DFT results

DFT-r2SCAN gives AlGa2Sc2 (P4/mbm, tetragonal) a volume per atom of 18.6 Å³ per atom.

DFT-r2SCAN gives Zr2UCa3P6 (C2/m, monoclinic) a volume per atom of 22.1 Å³ per atom.

BEEF-vdW predicts that lead selenide (PbSe) (P6_3mc, hexagonal) (remark: doubtful: it relaxed to a cell whose proportions differ from the given one's by over 8%) has a volume per atom of 36.6 Å³ per atom. Experiment gives PbSe (Fm-3m) a volume of 28.45 Å³/atom (120 K, diffraction).

GFN1-xTB (tight binding) gives InB3N3P (Amm2, orthorhombic) a volume per atom of 15.6 Å³ per atom.

r²SCAN+U predicts that Li8Fe4O11 (P1) has a volume per atom of 9.2 Å³ per atom.

PET-MAD-S 1.6 (machine-learned potential) gives InCdTlCl6 (P312, trigonal) a volume per atom of 30.8 Å³ per atom.

DFT-r2SCAN predicts that Sn2ZnAu2Cu2Ni2Ba (R-3m, rhombohedral) has a volume per atom of 19.0 Å³ per atom.

HSE06+D3(BJ) predicts that C10H6O6 (C2/c) has a volume per atom of 10.2 Å³ per atom. As measured, it has a volume of 10.47 Å³/atom (296 K, diffraction).

DFT-r2SCAN predicts that ReTaSi4 (P4/mmm, tetragonal) has a volume per atom of 13.6 Å³ per atom.

DFT-r2SCAN gives Cu4ZrSi2 (P4_2/mnm, tetragonal) a volume per atom of 13.4 Å³ per atom.

AIREBO (force field) predicts that C (Fd-3m) (-1.2% uniaxial strain along [111]) has a volume per atom of 5.6 Å³ per atom. As measured, unstrained C (Fd-3m) has a volume of 5.67 Å³/atom (283 K, diffraction).

DFT (LDA) gives Ca7Pt3 (P63mc) a volume per atom of 26.2 Å³ per atom.